Computed values

With DD-r²SCANH, we obtain for cubic tripotassium hexafluoroaluminate a calculated bandgap of 12.87 eV.
Calculations on the (10$\bar{1}$0) face of hcp hafnium metal (13.7 Å film) with DFT-r2SCAN yield a calculated bandgap of 0.00 eV. Experimentally, bulk Hf (P63/mmc) has a band gap of 0 eV (a metal, no gap).
Calculations on HfO$_{8}$Ti$_{3}$ (Cm) with DFT-PBE yield a calculated bandgap of 2.02 eV.
With DFT-HSE06, we obtain for (HBr)2(SBr2) (C2) a calculated bandgap of 3.03 eV.
Calculations on antiperovskite InNSc$_{3}$ (Pm$\bar{3}$m) with DFT-PBEsol yield a calculated bandgap of 0.00 eV.
With DD-RSH-CAM with spin-orbit coupling, we obtain for In2IBr (Pmma) a calculated bandgap of 1.53 eV.
With HSE06@PBE, we obtain for Li2ZrN2 (P-3m1) (+1% uniaxial strain along [11-20]) a calculated bandgap of 2.93 eV.
With HSE06@PBE, we obtain for CdS$_{2}$Zn (P$\bar{4}$m2) a calculated bandgap of 2.42 eV.
With HSE06@PBE, we obtain for perovskite potassium metatantalate (+1.5% biaxial strain in the (001) plane, other dimensions held) a calculated bandgap of 3.85 eV. In experiments on unstrained KTaO3 (Pm-3m), the band gap is 3.5 eV (powder, diffuse reflectance).
Calculations on BaInBi (P-3m1) with DFT-HSE06 yield a calculated bandgap of 0.00 eV.
Calculations on MoTc2Si (P4/mmm) with DFT-r2SCAN yield a calculated bandgap of 0.00 eV.
Calculations on Ga$_{4}$Se$_{3}$Te (P3m1) with PBE+D3(BJ) yield a calculated bandgap of 0.46 eV.
With optB86b-vdW, we obtain for thallium monofluoride-I a calculated bandgap of 2.90 eV.
Calculations on AlAs$_{4}$Ga$_{2}$In (P$\bar{4}$m2) with HSE06@PBE yield a calculated bandgap of 1.17 eV.
With G0W0 with spin-orbit coupling, we obtain for As$_{2}$Ba$_{3}$O$_{2}$Zn$_{2}$ (R$\bar{3}$m) a calculated bandgap of 1.05 eV.
Calculations on Na$_{2}$O$_{7}$SrTa$_{2}$ (I4/mmm) with DFT-HSE06 yield a calculated bandgap of 3.72 eV.